Simulation summary

1. AlPd₂Mg (space group Fm3̄m, no. 225): r²SCAN lowest Γ-point phonon frequency excluding acoustic modes (imaginary reported as negative) 126.6 cm⁻¹, mean coefficient of linear thermal expansion at T = 300 K 13.31 ppm/°C, Grüneisen parameter at 300 K 2.120, heat capacity at 300 K under constant pressure 95.56 J/(mol K), absolute entropy at 298.15 K 128.00 J/(mol K)
2. Nb₂Ta₂TiB₆ (space group Cmmm, no. 65): r²SCAN hull distance 14 meV per atom, cohesive energy of the solid 7.34 eV atom⁻¹, DOS at the Fermi level 0.18 per eV per atom, Sommerfeld parameter γ from the bare DOS at E_F 4.7 mJ/(mol K²), theoretical density 9.43 g/cm^3, spin-orbit-corrected formation energy per atom -0.923 eV atom⁻¹
3. nickel trialuminide (NiAl₃) (space group Pnma, no. 62): r²SCAN constant-volume heat capacity at 50 K 11.2 J/(mol K), constant-volume heat capacity at 100 K 42.0 J/(mol K), constant-volume heat capacity at 200 K 76.4 J/(mol K), constant-volume heat capacity at 298 K 88.0 J/(mol K), constant-volume heat capacity at 600 K 96.8 J/(mol K), constant-volume heat capacity at 1000 K 98.8 J/(mol K)
4. Ba3Ag2N (space group C2/c): r²SCAN hull distance 105 meV per atom, cohesive energy of the solid 3.11 eV atom⁻¹, DOS at the Fermi level 0.45 per eV per atom, Sommerfeld parameter γ from the bare DOS at E_F 6.42 mJ/(mol K²), theoretical density 5.21 g/cm^3
5. TiIn, (001) film, about 10 Å thick ({10-10} on the underlying hexagonal axes), with Ga for the outermost In: PBEsol+DMFT electronic specific heat coefficient 12.190 mJ/(mol K²)
6. PtHoSb (space group F4̄3m, no. 216): r²SCAN constant-volume heat capacity at 50 K 33.0 J/(mol K), constant-volume heat capacity at 100 K 58.8 J/(mol K), constant-volume heat capacity at 200 K 70.2 J/(mol K), constant-volume heat capacity at 298 K 72.6 J/(mol K), constant-volume heat capacity at 600 K 74.4 J/(mol K), constant-volume heat capacity at 1000 K 74.7 J/(mol K)
7. Mn₃P (space group Cmcm, no. 63), uniaxial strain ∥ [010]: -0.8%: PBEsol+DMFT electronic specific heat coefficient 55.28 mJ/(mol K²) [experiment: unstrained Mn3P (I-4): Sommerfeld coefficient 104 mJ/(mol K²)]
8. IrNb (space group P4/mmm, no. 123), -2.4% (100) biaxial strain: PBEsol+DMFT electronic specific heat coefficient 4.042 mJ/(mol K²)
9. Zn₈IrRh₂ (space group Immm, no. 71): r²SCAN hull distance 53 meV per atom, cohesive energy of the solid 3.02 eV atom⁻¹, DOS at the Fermi level 0.24 per eV per atom, Sommerfeld parameter γ from the bare DOS at E_F 6.2 mJ/(mol K²), theoretical density 9.93 g/cm^3, spin-orbit-corrected formation energy per atom -0.309 eV atom⁻¹
10. L12 PdPt₃: PBEsol+DMFT electronic specific heat coefficient 17.652 mJ/(mol K²)
11. GaMn₃V₄ (space group Pmmm, no. 47): r²SCAN hull distance 60 meV per atom, cohesive energy of the solid 4.10 eV atom⁻¹, DOS at the Fermi level 0.63 per eV per atom, Sommerfeld parameter γ from the bare DOS at E_F 11.84 mJ/(mol K²), theoretical density 6.63 g/cm^3
12. CuAs₂Te (space group C2/m, no. 12): r²SCAN hull distance 116 meV per atom, cohesive energy of the solid 2.91 eV atom⁻¹, DOS at the Fermi level 0.36 per eV per atom, Sommerfeld parameter γ from the bare DOS at E_F 3.36 mJ/(mol K²), theoretical density 6.83 g/cm^3, spin-orbit-corrected formation energy per atom 0.068 eV atom⁻¹
13. Cu9Be4AuSi4B2S20 (space group I-4), element: Au: r²SCAN, harmonic, at constant volume harmonic vibrational heat capacity at 298 K calculated with r2SCAN 824 J/(mol K)
14. BeSnP2 (space group I-42d): r²SCAN lowest Γ-point phonon frequency excluding acoustic modes (imaginary reported as negative) 106.4 cm⁻¹, mean coefficient of linear thermal expansion at T = 300 K 4.941 ppm/°C, Grüneisen parameter at 300 K 0.688, heat capacity at 300 K under constant pressure 81.80 J/(mol K), absolute entropy at 298.15 K 89.80 J/(mol K)
15. C15 Cr₂Nb: r²SCAN vibrational entropy at 50 K 3.9 J/(mol K), vibrational entropy at 100 K 19.8 J/(mol K), vibrational entropy at 200 K 54.6 J/(mol K), vibrational entropy at 298 K 80.4 J/(mol K), vibrational entropy at 600 K 130.2 J/(mol K), vibrational entropy at 1000 K 168.0 J/(mol K) [experiment: standard entropy 83.7 J/(mol K) (cubic, 298 K)]
16. Al₅Ir₆Nb (space group Immm, no. 71): r²SCAN hull distance 93 meV per atom, cohesive energy of the solid 6.50 eV atom⁻¹, DOS at the Fermi level 0.24 per eV per atom, Sommerfeld parameter γ from the bare DOS at E_F 6.7 mJ/(mol K²), theoretical density 13.59 g/cm^3, spin-orbit-corrected formation energy per atom -0.878 eV atom⁻¹
17. TiCo₂Si₂ (space group I4/mmm, no. 139): PBEsol+DMFT electronic specific heat coefficient 7.740 mJ/(mol K²)
18. CuHgZrI6 (space group Cm): r²SCAN+rVV10 hull distance 78 meV per atom, cohesive energy of the solid 2.80 eV atom⁻¹, DOS at the Fermi level 0.16 per eV per atom, Sommerfeld parameter γ from the bare DOS at E_F 3.51 mJ/(mol K²), theoretical density 5.53 g/cm^3, spin-orbit-corrected formation energy per atom -0.609 eV atom⁻¹
19. HgSb2 (space group Cmcm): r²SCAN+rVV10 hull distance 56 meV per atom, cohesive energy of the solid 2.06 eV atom⁻¹, DOS at the Fermi level 0.36 per eV per atom, Sommerfeld parameter γ from the bare DOS at E_F 2.55 mJ/(mol K²), theoretical density 8.61 g/cm^3, spin-orbit-corrected formation energy per atom 0.052 eV atom⁻¹
20. MoV₂Hf (space group Immm, no. 71): r²SCAN hull distance 148 meV per atom, cohesive energy of the solid 5.29 eV atom⁻¹, DOS at the Fermi level 1.02 per eV per atom, Sommerfeld parameter γ from the bare DOS at E_F 9.64 mJ/(mol K²), theoretical density 9.51 g/cm^3, spin-orbit-corrected formation energy per atom 0.035 eV atom⁻¹
21. BaSrCo4P8 (space group P4/mmm), at 6 GPa: PBEsol+DMFT electronic specific heat coefficient 23.02 mJ/(mol K²)
22. HfRu5Al4 (space group P4/mmm): r²SCAN hull distance 31 meV per atom, cohesive energy of the solid 5.94 eV atom⁻¹, DOS at the Fermi level 0.70 per eV per atom, Sommerfeld parameter γ from the bare DOS at E_F 16.4 mJ/(mol K²), theoretical density 9.37 g/cm^3, spin-orbit-corrected formation energy per atom -0.721 eV atom⁻¹
23. Cu6Au5Zn (space group Immm): r²SCAN hull distance 15 meV per atom, cohesive energy of the solid 3.56 eV atom⁻¹, DOS at the Fermi level 0.27 per eV per atom, Sommerfeld parameter γ from the bare DOS at E_F 7.7 mJ/(mol K²), theoretical density 13.9 g/cm^3, spin-orbit-corrected formation energy per atom -0.080 eV atom⁻¹
24. MoO2 (space group Pa-3): PBEsol+DMFT electronic specific heat coefficient 47.88 mJ/(mol K²)
25. zincblende zinc monosulfide (ZnS): first-order quasi-harmonic phonons in HSE06 (with r²SCAN's k-mesh correction) coefficient of linear thermal expansion α_L at 300 K, averaged over directions (HSE06 hybrid functional) 7.2 ppm/°C, linear expansion coefficient α averaged over 300–1000 K with the HSE06 hybrid functional 8.1 ppm/°C, Grüneisen γ (300 K, HSE06) 0.85, (∂P/∂T)_V at 300 K (HSE06) 1.59 MPa/K, Reuss bound on the bulk modulus at 300 K calculated with the HSE06 hybrid functional 72.8 GPa, constant-pressure heat capacity C_p at 300 K (HSE06) 45.4 J/(mol K) [experiment: linear thermal expansion coefficient 7 10⁻⁶/K (zincblende), Grüneisen parameter -0.14 (zincblende, low-temperature limit, from thermal expansion), bulk modulus 77.6 GPa (zincblende), heat capacity 46 J/(mol K) (298.15 K, evaluated table of thermochemical data)]
26. AlMnV (space group I4mm, no. 107): r²SCAN cohesive energy of the solid 4.16 eV atom⁻¹, DOS at the Fermi level 0.31 per eV per atom, Sommerfeld parameter γ from the bare DOS at E_F 2.19 mJ/(mol K²), theoretical density 5.28 g/cm^3
27. RhCo6Pd (space group P-6m2): PBEsol+DMFT electronic specific heat coefficient 143.28 mJ/(mol K²)
28. Ca3LaFe4C4 (space group I4mm), -1.5% biaxial strain in the (100) plane: PBEsol+DMFT electronic specific heat coefficient 25.37 mJ/(mol K²)
29. Ga₂Rh₂La (space group I4/mmm, no. 139): r²SCAN hull distance 0.0 meV per atom, cohesive energy of the solid 5.00 eV atom⁻¹, DOS at the Fermi level 0.43 per eV per atom, Sommerfeld parameter γ from the bare DOS at E_F 5.05 mJ/(mol K²), theoretical density 8.54 g/cm^3
30. Cu₃Pt (space group Cmmm, no. 65): PET-OMAD-S (machine-learned potential) lowest Γ-point phonon frequency excluding acoustic modes (imaginary reported as negative) 80.92 cm⁻¹, mean coefficient of linear thermal expansion at T = 300 K 12.52 ppm/°C, Grüneisen parameter at 300 K 2.151, heat capacity at 300 K under constant pressure 97.24 J/(mol K), absolute entropy at 298.15 K 139.76 J/(mol K)
31. MoW₁₄Nb (space group Cmmm, no. 65): r²SCAN hull distance 4 meV per atom, cohesive energy of the solid 7.74 eV atom⁻¹, DOS at the Fermi level 0.34 per eV per atom, Sommerfeld parameter γ from the bare DOS at E_F 12.8 mJ/(mol K²), theoretical density 17.93 g/cm^3, spin-orbit-corrected formation energy per atom -0.017 eV atom⁻¹
32. Cu₁₆BiB₁₅Se₃₂ (space group I4̄, no. 82): r²SCAN, harmonic, at constant volume harmonic vibrational heat capacity at 298 K calculated with r2SCAN 1382 J/(mol K)